DFT-PBEsol predicts that Co₂P (dicobalt phosphide) (space group Fm-3m, cubic) has a resistivity ρ at 300 K of 4.8 μΩ cm.
PBE+D3(BJ) predicts that a two-dimensional structure of 3R-niobium(IV) selenide (number of layers: 3) has a cleavage energy Ecl of 0.62 J m-2.
DFT-PBE predicts that PrCo₂Ge₂ (space group I4/mmm, tetragonal) (spin-unpolarized) has a mean atomic volume of 16.9 Å³ per atom.
DFT (r2SCAN) predicts that InSn7 (space group P-43m) has a mean linear thermal expansion coefficient at room temperature within the full quasi-harmonic approximation (r2SCAN) of 6.8 ppm/K and a degree of cancellation of the positive CTE contribution by negative thermal expansion (NTE) modes at room temperature, calculated with r2SCAN of 30 %.
r2SCAN+rVV10 predicts that Cs₂PdI₂Br₄ (space group I4/mmm, tetragonal) has a calculated density of 4.99 g/cc, a formation energy with respect to competing phases of -9 meV atom⁻¹ and an atomization energy per atom of 2.77 eV per atom.
DFT-PBEsol gives rock-salt caesium fluoride a mean atomic volume of 26.4 Å³ per atom. As measured, CsF (Fm-3m) has a volume of 27.11 Å³/atom (diffraction).
linear response in r2SCAN gives HfAs (space group Fm-3m) an electron-phonon coupling constant of 1.16.
rev-vdW-DF2 gives RbBiF4 (space group P21) a theoretical energy band gap of 4.40 eV.
DFT (r2SCAN) gives rock-salt europous oxide a calculated density of 8.68 g/cc, a formation energy with respect to competing phases of -105 meV atom⁻¹, an atomization energy per atom of 5.54 eV per atom and a D(EF) of 0.47 per eV per atom. When it is measured, the density is 8.25 g/cm³ (halite, calculated from molar volume).
DFT-PBEsol predicts that AgO (space group P42/mmc) has a phonon-limited resistivity along the most conductive direction at room temperature of 56.16 μΩ cm, a resistivity anisotropy ρ_max/ρ_min of 1.69 and an electrical resistivity of a square nanowire 8 nm wide at room temperature of 64.9 μΩ cm.
DFT (r2SCAN) predicts that delafossite copper aluminum dioxide (space group R-3m, rhombohedral) has a theoretical min. direct gap of 2.85 eV.
DFT (r2SCAN) gives NaMnB2O5 (space group C2/c) a calculated density of 3.17 g/cc, a formation energy with respect to competing phases of 16 meV atom⁻¹ and an atomization energy per atom of 5.82 eV per atom.
rSCAN predicts that ilmenite-type magnesium metasilicate (remark: doubtful: it includes the strain energy of another functional's geometry) has a formation energy of -3.03 eV per atom. In experiments on it, the formation enthalpy is -1490 kJ/mol (ilmenite, 298 K).
DFT-PBEsol gives Ni₃RhAl₄ (space group Im-3m, cubic) a formation energy of -0.75 eV per atom.
DFT (LDA) gives rock-salt RbBr (space group Fm-3m) (at 1 GPa) a harmonic average of the effective mass of holes over crystal directions of 1.193 m_e.
hybrid DFT (HSE06) gives YBiAl₂O₆ (space group R3, rhombohedral) a clamped-ion dielectric permittivity ε(∞) of 4.62, a lowest zone-center optical phonon frequency of 99 cm⁻¹ and a maximum phonon frequency ω_max at Γ (with NAC) of 764 cm⁻¹.
DFT (r2SCAN) gives α-Ta2C (space group P-3m1) (+1% uniaxial strain along [0001]) a mean atomic volume of 13.9 Å³ per atom. In the lab, unstrained Ta2C (P-3m1) shows a volume of 13.77 Å³/atom (293 K, diffraction).
DFT-PBEsol gives clausthalite (lead monoselenide) ((001)-plane biaxial strain: +0.75%) (remark: without LO-TO splitting) a highest Γ-point phonon frequency of 52 cm⁻¹. In experiments on unstrained PbSe (Fm-3m), the zone-centre TO phonon is 5.4 meV (far-infrared reflection).
DFT (r2SCAN) predicts that Be2PdS3 (space group P-4m2) has a mean atomic volume of 15.8 Å³ per atom.
DFT-PBE gives Tl₂SiF₆ (thallium fluorosilicate) (space group Fm-3m, cubic) (using the K₂SiF₆ cell parameters) a harmonic average of the effective mass of holes over crystal directions of 1.064 m_e.
SevenNet-0 (machine-learned potential) predicts that C15 NaAu₂ (remark: without LO-TO splitting) has a highest Γ-point phonon frequency of 191 cm⁻¹.
PET-MAD, in a cluster expansion on structures that the potential relaxed and DFT didn't gives TcOsAl2 (space group P4/mmm) (pair: Os Tc) a fraction of antisite defects at 1000 K (ML potential cluster expansion) of 1.3 % and a cluster-expansion ordering energy based on a machine-learned interatomic potential of 109 meV atom⁻¹.
phonons alone in r2SCAN, at 300 K predicts that CaZnSi (space group P63/mmc) has an electronic mean free path ℓ at room temperature calculated with r²SCAN of 18.0 nm.
r2SCAN+rVV10 gives F replacing O in cuprite (red copper oxide) (substituted fraction x = 1/8) a theoretical largest energy gap near the Fermi level of 0.305 eV and a theoretical highest occupied to lowest unoccupied eigenvalue gap of 0.000 eV. When undoped Cu2O (Pn-3m) is measured, the band gap is 2.17 eV (300 K, direct).